Simulation summary

Task: estimate the r²SCAN+U result for cryolite-type Na3CrF6.
Answer: vibrational Helmholtz free energy at 50 K 49 meV per atom, vibrational Helmholtz free energy at 100 K 47 meV per atom, vibrational Helmholtz free energy at 200 K 35 meV per atom, vibrational Helmholtz free energy at 298 K 13 meV per atom, vibrational Helmholtz free energy at 600 K -92 meV per atom and vibrational Helmholtz free energy at 1000 K -289 meV per atom

Task: estimate the PET-MAD-S 1.6 (machine-learned potential) result for Hf2TiRu3Al6 in Imm2.
Answer: bulk modulus B 162 GPa

Task: estimate the r²SCAN+rVV10 result for Ba2Bi2O2Se3 in C2/m.
Answer: Bader volume averaged over Ba sites 25.8 Å^3, Bader volume averaged over Bi sites 24.0 Å^3, Bader volume averaged over O sites 15.5 Å^3 and Bader volume averaged over Se sites 35.4 Å^3

Q: What does r²SCAN+U give for Sc2VMoO6 in R3?
A: The energy above hull (E_hull) is 32 meV per atom and the density is 4.86 g/cc.

Task: estimate the HSE06 result for P-4m2 AlInP2 (100) [zincblende (110)] on top of P-4m2 InGaAs2 (112) [zincblende (110)], fit 3 (remark: not checked against measurements).
Answer: valence band offset E_v(AlInP2) − E_v(InGaAs2) -0.78 eV and conduction band offset E_c(AlInP2) − E_c(InGaAs2) 0.81 eV

Task: estimate the r2SCAN result for Pd8Al2Sn in Immm.
Answer: lightness in the CIE L*a*b* color space 84, a* value -1, colour coordinate b* 3 and colour coordinate C* (CIELAB) 4

Q: What does r²SCAN+rVV10 with HSE06 band edges give for a phosphorene/CdPSe3 heterobilayer (remark: this method failed a lab check: barrier for holes)?
A: The valence band offset E_v(CdPSe3) − E_v(phosphorene) is -0.828 eV.

Task: estimate the r2SCAN result for Ag2RhF8 in C2/m.
Answer: elastic modulus c11 97.9 GPa, elastic modulus c12 4.3 GPa, elastic modulus c13 27.1 GPa, elastic modulus c22 86.8 GPa, elastic modulus c23 40.0 GPa and elastic modulus c33 81.1 GPa

Q: What does PBEsol give for ZnO in P3m1 (-2.4% biaxial strain in the (0001) plane)?
A: The average volume per atom is 11.5 Å3/atom.
Experiment gives unstrained ZnO (P63mc) a volume of 11.90 Å³/atom (293 K, diffraction).

Task: estimate the r²SCAN+rVV10 result for Cs3AgSn4 in P-4m2.
Answer: formation energy from the elements -0.32 eV per atom

Q: What does r²SCAN+SOC give for holes in MoSeS in P-6m2 (remark: The undoped crystal's own electrons and holes change the coefficient by 10 μV/K or more up to 10¹⁸ per cm³ at 600 K and up to 10¹⁹ at 900 K, and the second set's often at heavier doping and lower temperature too. Those values hang on the gap, and on giving electrons and holes the same relaxation time. r2SCAN usually makes a gap too narrow. HSE06 gives these bands a gap of 0.97 eV)?
A: The thermoelectric power at room temperature and a carrier density of 1e+18 cm⁻³ is 481 μV/K, the thermoelectric power at room temperature and a carrier density of 1e+19 cm⁻³ is 288 μV/K, the thermoelectric power at room temperature and a carrier density of 1e+20 cm⁻³ is 137 μV/K and the thermoelectric power at room temperature and a carrier density of 1e+21 cm⁻³ is 41 μV/K.

Q: What does r2SCAN give for Pt2Si in I4/mmm?
A: The RMS Fermi velocity v_F,rms is 11.64 10⁵ m/s, the Drude plasma frequency for E ∥ a is 6.21 eV, the ħω_p,b is 6.21 eV and the plasma frequency along the c axis is 9.22 eV.

Q: What does r2SCAN give for SrRhGe in P2_13?
A: The shortest Rh–Ge bond length is 2.38 Å and the shortest Sr–Rh bond length is 3.09 Å.

Q: What does r2SCAN give for millerite (NiS) (spin-restricted)?
A: The average volume per atom is 13.6 Å3/atom.
When NiS (R3m) is measured, the volume is 13.96 Å³/atom (diffraction).

Task: estimate the r²SCAN+U result for the (010) surface plane of Fe3V2O8(AsO4) in Cmcm.
Answer: E_surf 0.68 J m⁻²

Q: What does PBEsol give for Ba2LaNbO6 in R-3?
A: The static k value is 72.3.
In experiments on Ba2LaNbO6 (phase not stated), the static permittivity is 37.4 (ceramic, at 7.2 GHz).

Q: What does r2SCAN give for Ca5Ag2Bi in I4/mcm?
A: The principal component of the electric field gradient at the silver site is -3.69 ×10²¹ V/m², the asymmetry parameter of the electric field gradient at Ag is 0.06, the principal component of the electric field gradient at the bismuth site is 4.32 ×10²¹ V/m², the asymmetry parameter of the electric field gradient at Bi is 0.00, the unsigned quadrupole coupling constant (QCC) of Bi is 44.1 MHz and the maximum bismuth nuclear quadrupole resonance (NQR) frequency is 7.35 MHz.

Q: What does r²SCAN+rVV10 give for the P6_3/mmc BaAgSb (0001)/R-3m Bi2Se3 (0001) interface?
A: The interfacial work of separation is 0.61 J m⁻² and the minimum interfacial distance is 3.14 Å.

Q: What does r2SCAN give for the (001) surface of TbPdGa2 in Cmcm (ending in Ga over TbPd)?
A: The E_surf is 1.45 J m⁻².

Task: estimate the r2SCAN result for Mg2Zn3 in Cmce.
Answer: imaginary part of the interband dielectric function at 3 eV 10 and imaginary part of the interband dielectric function at 5 eV 2.1

Task: estimate the r2SCAN result for Sc3Au2Ga in P4/mmm.
Answer: imaginary part of the interband dielectric function at 0.5 eV 55, imaginary part of the interband dielectric function at 0.75 eV 42, imaginary part of the interband dielectric function at 1 eV 27, imaginary part of the interband dielectric function at 1.25 eV 22, imaginary part of the interband dielectric function at 1.5 eV 18 and imaginary part of the interband dielectric function at 2 eV 14

Task: estimate the r2SCAN result for CuGaSiSe4 in I-4.
Answer: calculated smallest valence-to-conduction band separation at the same k-point 1.88 eV

Q: What does r2SCAN give for Ca3HfZr2As6 in C2/m?
A: The Drude plasma frequency is 2.08 eV, the v_F,rms is 5.81 ×10⁵ m/s, the electrical resistivity times electron MFP is 67.4 ×10⁻¹⁶ Ω m², the lowest plasma frequency ω_p is 1.80 eV, the ω_p,max is 2.21 eV and the product of bulk resistivity and mean free path (ρ_0λ) along the optimal axis is 60.7 ×10⁻¹⁶ Ω m².

Task: estimate the r2SCAN result for NdVGe3 in P63/mmc.
Answer: real part of the dielectric constant at a wavelength of 633 nm 20 and imaginary part of the relative permittivity at 633 nm 31

Task: estimate the r2SCAN result for Ba2SrGe2 in C2/c.
Answer: Fermi-level DOS projected onto Ba 5d orbitals (per eV per Ba atom) 0.052, Fermi-level DOS projected onto Sr 4d orbitals (per eV per Sr atom) 0.062, Fermi-level DOS projected onto Ge 4s orbitals (per eV per Ge atom) 0.004 and Fermi-level DOS projected onto Ge 4p orbitals (per eV per Ge atom) 0.075

Q: What does r²SCAN+U+rVV10 give for CsSrMnCl6 in C2?
A: The magnetic moment is 0.44 μB per atom.

Task: estimate the r²SCAN with HSE06 band edges result for In_i in InF3 in R-3c (remark: further charges may be stable).
Answer: (+3/+2) triple donor level above the valence band 4.15 eV, (+3/+2) triple donor level below the conduction band 2.31 eV, (+2/+1) double donor level above the valence band 4.44 eV and (+2/+1) double donor level below the conduction band 2.01 eV

Task: estimate the r²SCAN+SOC result for electrons in K2Se2 in P-62m (remark: The undoped crystal's own electrons and holes change the coefficient by 10 μV/K or more up to 10¹⁸ per cm³ at 900 K, and the second set's often at heavier doping and lower temperature too. Those values hang on the gap, and on giving electrons and holes the same relaxation time. r2SCAN usually makes a gap too narrow. HSE06 gives these bands a gap of 1.54 eV).
Answer: peak thermoelectric power factor per relaxation time at room temperature for a thermopower magnitude of 100 μV/K or more 19 ×10¹⁰ W/(m K² s)

Q: What does rVV10 give for Nb2Pt2Se5Te3 in P3m1?
A: The minimum optical phonon frequency ω_min at the Γ point (imaginary modes negative) is 17.79 cm⁻¹.

Task: estimate the r²SCAN+rVV10 result for Na3BaSr2BiSb2 in Amm2.
Answer: electron band mass 0.33 m₀

Q: What does r2SCAN give for Ra3HgGe2O8 in P-3m1?
A: The number of electrons in occupied 5d states per Hg atom is 9.9, the occupied Hg 5d band centre relative to the VBM is -4.88 eV, the number of electrons in occupied 4s states per Ge atom is 0.5, the occupied Ge 4s band centre relative to the VBM is -6.24 eV, the number of electrons in occupied 4p states per Ge atom is 1.0 and the occupied Ge 4p band centre relative to the VBM is -3.19 eV.

Q: What does HSE06 give for Ag2HgSiSeTe3 in Cm?
A: The density is 6.212 g/cc, the mean nearest-neighbor separation is 2.528 Å, the lattice constant a is 8.910 Å, the length of lattice vector b is 8.769 Å, the length of lattice vector c is 7.580 Å and the lattice parameter β (conventional cell) is 125.1 deg.